First-principles data

* protactinium copper carbide (Pa$_{2}$CuC$_{2}$) (I4/mmm, tetragonal): r2SCAN density 11.57 g/cm³, energy above competing phases 72 meV/atom, cohesive energy 6.76 eV/atom, states at Fermi level 0.70 per eV per atom
* Ni21Sn2B6 (Fm-3m): r2SCAN density 8.84 g/cm³, energy above competing phases -24 meV/atom, cohesive energy 5.14 eV/atom, states at Fermi level 0.55 per eV per atom
* MoCoSiB glass (atomic ratio Mo:Co:Si:B = 50:5:5:40): r2SCAN (remark: a learned potential made the glass) density 8.242 g/cm³, mean coordination 11.3, mean bond length 2.528 Å, formation energy -0.131 eV/atom
* Au2Se3 (C2/c): r2SCAN+rVV10 (remark: elastically unstable) density 8.53 g/cm³; vs experimental value: Au2Se3 (amorphous): density 4.65 g/cm³
* Ti$_{2}$GeWN$_{6}$ (R$\bar{3}$m, rhombohedral): r2SCAN density 6.32 g/cm³, cohesive energy 5.57 eV/atom
* double perovskite Ba$_{2}$MgMoO$_{6}$: HSE06 density 6.191 g/cm³, mean distance to the nearest neighbour 2.124 Å, lattice constant a 8.076 Å, mean distance from the Mg site to its 6 nearest neighbours 2.123 Å; vs experimental value: a = 8.084 Å
* CrZrVO6 (#102): r2SCAN+U density 4.97 g/cm³
* cesium thallium cadmium antimonide (CsTlCd$_{2}$Sb$_{2}$) (P$\bar{3}$m1, trigonal): PBEsol density 6.827 g/cm³, mean distance to the nearest neighbour 3.142 Å, lattice constant a 5.007 Å, lattice constant c 9.026 Å, mean distance from the Cd site to its 3 nearest neighbours 2.942 Å
* sodium cobalt aluminum oxide (Na$_{2}$CoAlO$_{4}$) (R$\bar{3}$m, rhombohedral): r2SCAN density 4.36 g/cm³, energy above competing phases 15 meV/atom, cohesive energy 4.91 eV/atom
* Cd4Al3GaAs4O4 (P1): r2SCAN density 5.295 g/cm³, mean distance to the nearest neighbour 2.079 Å, lattice constant a 6.359 Å, lattice constant b 6.594 Å, lattice constant c 7.209 Å, mean distance from the Cd site to its 3 nearest neighbours 2.298 Å
* Hf–Ti–O glass (29 at.% Hf, 4.3 at.% Ti and 66.7 at.% O): r2SCAN+rVV10 (remark: a learned potential made the glass) density 8.827 g/cm³, Young's modulus 147.778 GPa, mean coordination of the cations 6.315, mean bond length 2.090 Å, formation energy -3.678 eV/atom
* Ta$_{6}$Fe$_{7}$ μ phase: r2SCAN density 13.21 g/cm³, energy above competing phases -4 meV/atom, cohesive energy 6.28 eV/atom, states at Fermi level 0.78 per eV per atom